According to DFT-r2SCAN, RbFeH₃ [P6₃/mmc, No. 194] has a density of 3.33 g/cm³, an energy above competing phases of 22 meV/atom, a cohesive energy of 2.58 eV/atom and a states at Fermi level of 0.31 per eV per atom.

According to PBE+D3(BJ), a two-dimensional (2D) nanosheet of HfZrTiSe₆ [R3, No. 146] (2 layers) has a cleavage energy of 0.5 J/m².

According to r2SCAN+D4, ordered PBr₃.₅Cl₅.₅ [P1, No. 1] has a density of 2.61 g/cm³.

At the HSE06@PBE level, ordered Mg₀.₅Zn₀.₅O [Pmma, No. 51] (+2% biaxial strain in the (100) plane, other dimensions held) shows a theoretical smallest direct gap of 3.834 eV. Experiment gives Mg0.5Zn0.5O (alloy, P63mc) a band gap of 4.5 eV (film).

At the DFT-r2SCAN level, MnNb₄N₅ [R3̄m, No. 166] shows a net moment of 0.0 μB per atom.

At the DFT-r2SCAN level, Heusler Co₂MnSb shows a largest atomic moment of 3.60 μB, a magnetisation of 1.31 T, a size of the spin polarisation at Fermi level of 100 % and a lead of parallel spins over the best other order of 210 meV per magnetic atom.

At the HSE06 with spin-orbit coupling level, Mg₂HfTa₆O₁₁ [P3̄m1, No. 164] shows a theoretical band gap of 0.3 eV.

At the a learned potential, Reuss's bound at 300 K, on a structure that the potential relaxed and DFT didn't level, CeCr₂B₆ [Immm, No. 71] shows a Reuss bulk modulus at 300 K by a learned potential of 221.4 GPa.

At the HSE06+D3 level, CdCl₂ [R3̄m, No. 166] shows a theoretical band gap of 4.9 eV. Experimentally, it has a band gap of 6.4 eV (single crystal, near-normal-incidence reflectance).

According to a learned potential, quasi-harmonic to first order, on a structure that the potential relaxed and DFT didn't, NiCu₃P₂ [Pn3̄m, No. 224] has a mean linear thermal expansion at 300 K by a learned potential of 14.7 10⁻⁶/K, a mean linear thermal expansion from 300 to 1000 K by a learned potential of 15.6 10⁻⁶/K, a mean Grüneisen parameter at 300 K by a learned potential of 2.03, a thermal pressure coefficient at 300 K by a learned potential of 5.86 MPa/K, a thermal expansion along a at 300 K by a learned potential of 14.7 10⁻⁶/K and a thermal expansion along b at 300 K by a learned potential of 14.7 10⁻⁶/K.

According to r2SCAN+rVV10, Sc3PS3 [Pmmm] has an energy of formation of -2.0 eV per atom.

According to G0W0 with spin-orbit coupling, KBaInI₄ [I2₁2₁2₁, No. 24] has a theoretical band gap of 4.4 eV.

At the r2SCAN+rVV10 level, CdPb₂S₂Se [I4/mmm, No. 139] (remark: doubtful: it includes the strain energy of another functional's geometry) shows an energy of formation of -0.7 eV per atom.

At the DFT-PBEsol level, K₄Mg₄Sb₃P [I4mm, No. 107] (remark: doubtful) shows a static permittivity of 13.

At the r2SCAN+U level, AlVMo₂O₆ [R3, No. 146] shows an energy of formation of -2.4 eV per atom.

According to r2SCAN+rVV10, Be₂P₂O₇ [C2, No. 5] has an energy of formation of -2.7 eV per atom.

According to AM05, fluorite-type PtAl2 [Fm-3m] (at 3 GPa) has a lowest optical phonon at the zone centre (negative if imaginary) of 253.9 cm⁻¹.

At the GW (G0W0@PBE) level, LiH [Fm3̄m, No. 225] shows a theoretical band gap of 4.8 eV.

At the DFT-r2SCAN level, LuCr₂Ge₂ [I4/mmm, No. 139] shows a net moment of 0.0 μB per atom.

At the r2SCAN+rVV10 level, Co2TaTe2 [Pnma] shows a density of 9.41 g/cm³, an energy above competing phases of 58 meV/atom, a cohesive energy of 4.92 eV/atom and a states at Fermi level of 0.42 per eV per atom.

At the DFT-r2SCAN level, Ti4B4O [Pmmm] (no spin) shows an energy of formation of -1.4 eV per atom.

At the DFT-PBEsol level, YPdBi [F4̄3m, No. 216] (on the lattice of YNiBi) shows a theoretical band gap of 0.2 eV. Experimentally, unstrained YPdBi (F-43m) has a band gap of 0.1 eV (4.6 K, scanning tunnelling spectroscopy).

According to vdW-DF, a two-dimensional (2D) nanosheet of TiSnS₄ [P2/m, No. 10] (3 layers) has a cleavage energy of 0.3 J/m².

According to DFT-PBEsol, antifluorite Na₂S [Fm3̄m, No. 225] (+1% biaxial strain in the (001) plane) has a theoretical smallest direct gap of 2.367 eV.

At the PBEsol+SOC level, Hf3CN2 [P-3m1] shows a density of states within about 0.2 eV of the Fermi level of 0.262 states/eV per atom.

At the DFT-r2SCAN level, MnB₄O₅N₂ [Imm2, No. 44] shows a density of 3.70 g/cm³ and a cohesive energy of 6.27 eV/atom.

At the PET-OMat-S (machine-learned potential) level, NiAl [P4/mmm] (on the lattice of NiCu) (remark: without LO-TO splitting) shows a top optical phonon of 344 cm⁻¹.

At the PET-MAD, harmonic (on a structure that the potential relaxed and DFT didn't) level, Cs2AgPS4 [Fddd] shows a lowest optical phonon at Γ (negative if imaginary) by a learned potential of -18 cm⁻¹, a highest phonon at Γ without the LO shift by a learned potential of 531 cm⁻¹, a lowest phonon among the waves that double the cell (negative if imaginary) by a learned potential of -10 cm⁻¹, a most imaginary phonon (negative, or 0 if there is none) by a learned potential of -18 cm⁻¹ and a top of the phonon spectrum by a learned potential of 550 cm⁻¹.

According to DFT-r2SCAN, RbLa2CuS4 [Cmcm] has a net moment of 0.0 μB per atom.

At the LAK level, fluorite-type PtSn2 [Fm-3m] shows a volume of 23 Å³ per atom. Experimentally, it has a volume of 22.25 Å³/atom (diffraction).

According to r2SCAN+rVV10, BiF₃ [P3̄m1, No. 164] has a density of 6.78 g/cm³ and a cohesive energy of 3.88 eV/atom. Experimentally, BiF3 (phase not stated) has a density of 8.3 g/cm³ and a cohesive energy of 3.47 eV per atom (heats of formation).

At the DFT-PBEsol level, L11 PtCu [R-3m] shows a resistivity from phonons at 300 K (in the basal plane) of 2.718 μΩ cm, a resistivity from phonons at 300 K (along c) of 4.782 μΩ cm, an electron-phonon coupling constant λ of 0.144 and an electrons' mean free path at 300 K of 28.32 nm.